rVV10 gives C8H7NO2 (P21) (at 0.5 GPa) an atomic volume of 9.0 A^3/atom. Measurements on C8H7NO2 (P21) at ambient pressure find a volume of 9.86 Å³/atom (110 K, diffraction). r²SCAN+rVV10 predicts that Hg2Te (P2_1) has an atomic volume of 31.3 A^3/atom. AM05 predicts that In4AgAl3 (P4/mmm) has an atomic volume of 20.7 A^3/atom. r2SCAN predicts that Mg5CdO6 (C2/m) has an atomic volume of 10.0 A^3/atom.